1. Sr$_2$Fe$_2$OS$_2$Cl$_2$ (I4/mmm): DFT (r2SCAN) mean atomic volume 19.4 A^3/atom
2. La0.25Sc0.75VO4 (I41/amd), random alloy: DFT (r2SCAN) mean atomic volume 12.6 A^3/atom
3. Hf3Mn2Ru (Cmmm): DFT (r2SCAN) mean atomic volume 16.6 A^3/atom
4. thiospinel CuTi2S4 (Fd-3m): DFT (r2SCAN) mean atomic volume 17.8 A^3/atom [expt.: volume = 17.89 Å³/atom (293 K, diffraction)]
5. C12H6N2O2S2 (P21/c): r2SCAN+rVV10 mean atomic volume 11.1 A^3/atom [expt.: volume = 11.47 Å³/atom (171 K, diffraction)]
6. MgSn$_4$Se$_5$ (R-3m): DFT (r2SCAN) mean atomic volume 26.1 A^3/atom
7. C$_6$H$_{12}$ClCuNO$_5$ (Cc): r2SCAN+rVV10 mean atomic volume 8.5 A^3/atom
8. Sr$_2$AuBiO$_6$ (C2/m), biaxial ε$_∥$ = +0.8%, (010) plane: DFT-PBEsol mean atomic volume 15.1 A^3/atom
9. LiCe2RuO6 (C2/m): DFT-PBEsol mean atomic volume 11.3 A^3/atom
10. TlPt$_2$S$_3$ (R-3m): r2SCAN+rVV10 mean atomic volume 21.8 A^3/atom
11. LiVP$_2$Se$_6$ (C2): r2SCAN+rVV10 mean atomic volume 22.8 A^3/atom
12. BaLaSn$_2$ (Cmcm): DFT (r2SCAN) mean atomic volume 36.2 A^3/atom
13. ZnAt$_2$ (I-42d): PET-MAD-S 1.6 (machine-learned potential) mean atomic volume 39.6 A^3/atom
14. BaMg2GeSi (I4mm): DFT (r2SCAN) mean atomic volume 24.3 A^3/atom
15. Pd$_3$Co$_2$CuIn$_6$ (R-3): hybrid DFT (HSE06) mean atomic volume 18.9 A^3/atom
16. iron(III) phosphate (FePO$_4$) (I4$_1$/a), pressure: 6 GPa: PET-OMat-S (machine-learned potential) mean atomic volume 9.1 A^3/atom [expt.: FePO4 (P3121) at ambient pressure: volume = 13.66 Å³/atom (293 K, diffraction)]
17. Cs$_4$Li$_3$AgTi$_2$Te$_8$ (C2), biaxial ε$_∥$ = +2%, (001) plane: DFT-PBEsol mean atomic volume 35.7 A^3/atom
18. LiMg$_{24}$Ni$_7$O$_{32}$ (P4/mmm): DFT (r2SCAN) mean atomic volume 9.2 A^3/atom
19. gold difluoride (AuF$_2$) (Cmce): DFT (LDA) mean atomic volume 14.0 A^3/atom
20. Ca$_2$LaScS$_4$ (P2/m): DFT (r2SCAN) mean atomic volume 22.3 A^3/atom
21. FeCo2Pt2Pd3 (P4/nmm), 2 + 2 superlattice: DFT-PBEsol mean atomic volume 13.4 A^3/atom
22. HgBeS$_2$ (R3m): PET-OMAD-S (machine-learned potential) mean atomic volume 19.1 A^3/atom
23. antimony tritelluride (Sb$_2$Te$_3$) (Fdd2): r2SCAN+rVV10 mean atomic volume 33.4 A^3/atom [expt.: Sb2Te3 (R-3m): volume = 31.24 Å³/atom (diffraction)]
24. NaGaSSe (I2$_1$2$_1$2$_1$): SevenNet-0 (machine-learned potential) mean atomic volume 25.2 A^3/atom
25. Ag$_3$VSSe$_3$ (R3m): DFT (LDA) mean atomic volume 26.2 A^3/atom
26. CsPbInCl6 (P312): DFT-PBEsol mean atomic volume 36.0 A^3/atom
27. CoAg (R-3m): SevenNet-0 (machine-learned potential) mean atomic volume 14.6 A^3/atom
28. TlPbCuSiO$_4$ (P-1): r2SCAN+U mean atomic volume 16.4 A^3/atom
29. V$_6$Fe$_5$Co (Immm): DFT (r2SCAN) mean atomic volume 12.4 A^3/atom
30. SrTe$_3$ (P-42$_1$m): SevenNet-0 (machine-learned potential) (remark: doubtful) mean atomic volume 33.6 A^3/atom
31. TaW$_2$CN$_2$ (Cm): r2SCAN+D3(BJ)-ATM mean atomic volume 10.4 A^3/atom
32. CaAu$_4$Zn$_6$ (P-6m2): DFT (r2SCAN) mean atomic volume 17.8 A^3/atom